DFT results

monoclinic Yb$_2$Si$_5$N$_8$ [Cc] by r2SCAN -> energy above the convex hull 1 meV per atom, E$_{coh}$ 5.76 eV/atom, D$_{calc}$ 5.52 g/cm^3, ΔE$_f$ with SOC -1.367 eV/atom
YN(100) [Fm$\bar{3}$m]/Ag$_2$O(100) [Pn$\bar{3}$m] stack by r²SCAN+rVV10 with HSE06 band edges -> band offset VBM(YN) − VBM(Ag$_2$O) 0.76 eV, band offset CBM(YN) − CBM(Ag$_2$O) 0.79 eV
tetragonal K$_5$TlF$_8$ [I$\bar{4}$] by HSE06 -> computed smallest direct band-gap energy E$_g$,dir 5.08 eV, computed band gap with SOC 5.08 eV, computed minimum direct band gap with spin-orbit coupling 5.08 eV
Zr6Fe7Al16 [Fm-3m] by r2SCAN -> minimum iron–aluminum bond distance d$_{min}$ 2.48 Å, minimum zirconium–aluminum bond distance d$_{min}$ 2.87 Å
orthorhombic ordered In$_{0.5}$Ga$_{0.5}$N [Pmc2$_1$], N vacancy (V$_\text{N}$), 2b (0.5, 0.36, 0.14), μ$_i$ set by the competing phases the host would decompose into by r²SCAN with HSE06 band edges (remark: further charges may be stable) -> E$_{form}$ (E$_F$ at midgap) 0.76 eV
hexagonal Hf$_4$AuC$_2$As [P$\bar{6}$m2] by r2SCAN -> DOS at E$_F$ with SOC 0.41 per eV per atom
K2LaTlI6 [R3] by r²SCAN+D3(BJ)-ATM (remark: doubtful: it includes the strain energy of another functional's geometry) -> formation energy from the elements -1.73 eV/atom
tetragonal Nb$_2$PdAl [P4/mmm] by r2SCAN -> ρλ along the worst axis 15.6 ×10⁻¹⁶ Ω m²
hexagonal KCa(CO$_3$)F [P$\bar{6}$m2] by r2SCAN -> max. thickness-shear k² 2.5 %, maximum e$_{31}$,f 0.36 C/m², maximum thin-film energy harvesting figure of merit 1.7 GPa
wurtzite AlSb [P63mc] by r²SCAN+rVV10 (remark: without LO-TO splitting) -> highest optical phonon frequency at Γ 328 1/cm [experiment: AlSb (F-43m): highest zone-centre phonon = 319 cm⁻¹ (infrared reststrahlen reflectivity)]
BaWO$_4$(101) [I4$_1$/a]/LaAlO$_3$(110) [Pm$\bar{3}$m], fit 4 by r²SCAN+rVV10 -> work of interfacial separation 0.817 J m-2, smallest cross-interface atomic separation 2.24 Å, interface dipole (ID) -2.53 eV
orthorhombic Mg$_3$Hf$_2$ZrO$_9$ [Cmmm] by PBEsol (remark: without LO-TO splitting) -> highest optical phonon frequency at Γ 884 1/cm
monoclinic Ca$_3$Ni$_2$Si$_4$O$_{14}$ [C2/c] by r²SCAN+U -> μ$_{0M}$ 0.089 T
orthorhombic TaRhB$_2$ [Pnma] by r2SCAN -> C$_{abs}$/V of a small sphere in water (400–700 nm) 13 μm²/μm³, C$_{abs}$/V of a small sphere in water (700–1350 nm) 4.3 μm²/μm³
tetragonal ordered Mg$_{0.2}$Zn$_{0.8}$Te [I$\bar{4}$] by LDA -> m$_e$* 0.09 mₑ
trigonal Ga$_3$Al$_5$N$_7$P [P3m1], Sn substitutional on Al (Sn$_\text{Al}$) (site 1 of 5), on 1 of 15 sublattice sites by r²SCAN+D3(BJ)-ATM -> energy of substitution 5.12 eV
cubic Cd$_3$BeS$_4$ [P$\bar{4}$3m], interstitial H (H$_\text{i}$) by r²SCAN with HSE06 band edges -> (+/-) level relative to the valence band maximum 2.12 eV, (+/-) level's depth below the conduction band minimum 0.64 eV
monoclinic NiAl$_2$O$_4$ [Cm] by r²SCAN+U -> energy above the convex hull 33 meV per atom, D$_{calc}$ 4.49 g/cm^3 [experiment: NiAl2O4 (spinel, Fd-3m): density = 4.52 g/cm³ (X-ray density)]
tetragonal Zn$_2$SnS$_2$Cl$_4$ [P$\bar{4}$m2] by r²SCAN+rVV10 with independent particles and HSE06's gap, where absorption reaches 1 per μm (remark: by direct transitions alone, 0.26 eV above the indirect gap) -> threshold energy hν for an absorption coefficient of 1 per micron 2.99 eV
monoclinic Sr$_2$BiScO$_6$ [P2$_1$/c], O vacancy (V$_\text{O}$), Wyckoff position 4e at (0.25, 0.71, 0.04) by DD-RSH-CAM (remark: further charges may be stable) -> (2+/+) level relative to the valence band maximum 2.71 eV, (2+/+) level's depth below the conduction band minimum 2.30 eV, (+/0) level relative to the valence band maximum 2.80 eV, (+/0) level's depth below the conduction band minimum 2.21 eV
C16H23NO8 [P1] by r²SCAN+rVV10 shifted to the HSE06 gap -> n(0) 1.62, ε$_∞$ 2.62, n(589 nm) 1.64, long-wavelength Δn 0.153, double refraction for 589 nm light 0.171, Abbe number (ν$_d$) 41
Ba4PuN5 [I4] by r2SCAN -> electron occupation of the 2p subshell per nitrogen atom 4.1, N 2p-band center vs. VBM (occupied states) -1.83 eV
monoclinic Mg$_4$CdHgSn$_2$Se$_8$ [Pm] by PBEsol (remark: doubtful) -> directional harmonic mean hole mass ⟨1/m$_h$*⟩⁻¹ 0.793 mₑ
monoclinic Ca$_8$ZnSn$_2$ [C2/m] by r2SCAN -> magnetization M 0.10 μB per atom
orthorhombic La$_7$Zn$_3$N$_2$ [Cmmm] by r2SCAN -> ε$_2$^inter(0.5 eV) 70, ε$_2$^inter(0.75 eV) 47, ε$_2$^inter(1 eV) 30, ε$_2$^inter(1.25 eV) 26, ε$_2$^inter(1.5 eV) 26, ε$_2$^inter(2 eV) 17
Cl5Hg2U [I4/mmm] by r²SCAN+rVV10 -> unscreened plasma energy of the conduction electrons 2.97 eV, lowest of the three principal unscreened plasma energies 0.18 eV, ħω of the lowest plasmon 2.76 eV, width of the transparency window above the plasmon 0.63 eV, solar-weighted absorptance of an optically thick sample 64 %
tetragonal ScRu$_5$Ga$_4$ [P4/mmm] by r2SCAN -> volume dependence of the magnetic moment, ∂ln m/∂ln V 24.1, bulk modulus −V(∂P/∂V) 202 GPa
cubic TiCoPdAl [F$\bar{4}$3m] by r2SCAN -> elastic stiffness constant C$_{11}$ 235 GPa, elastic stiffness constant C$_{12}$ 135 GPa, elastic stiffness constant C$_{44}$ 112 GPa
tetragonal Cu$_2$BeGeSe$_4$ [I$\bar{4}$2m] by r2SCAN -> MFP below which phonons contribute 50% of κ$_{lat}$ at 300 K (r²SCAN, BTE) 153.4 nm, fractional four-phonon contribution to the inverse lifetime of heat-carrying phonons at 300 K from Boltzmann transport theory at the r2SCAN level 12.8 %
monoclinic K$_2$MgSn$_2$S$_6$ [C2/m], T = 300 K by r²SCAN+rVV10 -> median phonon group velocity (heat-carrying modes, minimum-κ direction) 1.7 km s⁻¹, median lifetime of heat-carrying phonons along the direction of lowest thermal conductivity 9.5 ps
cubic Cs$_2$PbYbCl$_6$ [Fm$\bar{3}$m] by r²SCAN+rVV10 -> average Cs Bader charge 0.89 e, average Pb Bader charge 1.30 e, average Yb Bader charge 1.61 e, average Cl Bader charge -0.78 e
SrPt3In3 [Pmmn] by r2SCAN -> L* (CIELAB colour) 82, redness (a*) 2, CIE b* 10, metric chroma C*$_{ab}$ 10